Sn3AlZr2 (space group Amm2) by r2SCAN → states at the Fermi level per eV per atom of its element (Zr 4d) 0.59, states at the Fermi level per eV per atom of its element (Al 3p) 0.15, states at the Fermi level per eV per atom of its element (Sn 5s) 0.013, states at the Fermi level per eV per atom of its element (Sn 5p) 0.10
AgMnBr3 (space group C2/m) by r²SCAN+U+rVV10 shifted to the HSE06 gap → onset of direct absorption at 1 per μm 3.95 eV, computed onset above band gap 0.48 eV, onset of direct absorption at 10 per μm 4.68 eV, direct absorption at 589 nm 0.00 per μm, efficiency of an ideal solar cell 0.5 μm thick by direct absorption 0.2 %
alpha-FeSi2 by MACE-MPA-0 (machine-learned potential) → volume 12.6 Å³/atom; vs experiment: volume 12.88 Å³/atom (diffraction)
MgCuSi2As4 (space group I-4) by r2SCAN → shear modulus 22.2 GPa, Young's modulus 60.3 GPa, Poisson ratio 0.36, density 4.21 g/cm³, hydrostatic bulk modulus 71.1 GPa, universal anisotropy index 1.1
TaPaO5 (space group C2/c) by r²SCAN shifted to the HSE06 gap → onset of direct absorption at 1 per μm 4.77 eV, computed onset above band gap 0.34 eV, onset of direct absorption at 10 per μm 5.04 eV, direct absorption at 589 nm 0.00 per μm, efficiency of an ideal solar cell 0.5 μm thick by direct absorption 0.0 %
CuCa3Ge3 (space group C2/m) by r2SCAN → computed band gap 0.00 eV
FeNi5Zn4 (space group P4/mmm) by r2SCAN → interband ε2 (3 eV) 9.6, interband ε2 (5 eV) 7.4
MnZnGa4O8 (space group F-43m), +2% biaxial strain in the (111) plane, other dimensions held by PBEsol → mean electron effective mass 0.18 m_e
BaZnCO3F2 (space group P63/m), F vacancy by r²SCAN with HSE06 band edges (remark: further charges may be stable) → emission width at 300 K (hole capture at charge -1) 0.81 eV
V3Zn2N (space group P4132), double counting: fixed, bands: pbesol, kelvin: 600 by PBEsol+DMFT at 600 K with a fixed double counting, paramagnetic → paramagnet's gap by DMFT 0.0 eV, mass enhancement by DMFT 1.27, electronic heat capacity coefficient γ by DMFT, per formula unit 5.7 mJ/(mol K²), paramagnet's largest lasting local moment along one axis by DMFT 0.13 μB, largest instantaneous local moment along one axis by DMFT 1.85 μB
SrPtSb2 (space group Cmcm) by r²SCAN+rVV10 → states at the Fermi level per eV per atom of its element (Sr 4d) 0.16, states at the Fermi level per eV per atom of its element (Pt 5d) 0.23, states at the Fermi level per eV per atom of its element (Sb 5s) 0.043, states at the Fermi level per eV per atom of its element (Sb 5p) 0.31
HfSn2 (space group P6222) by r2SCAN → mean phonon frequency (Hf) 105 cm-1, mean phonon frequency (Sn) 121 cm-1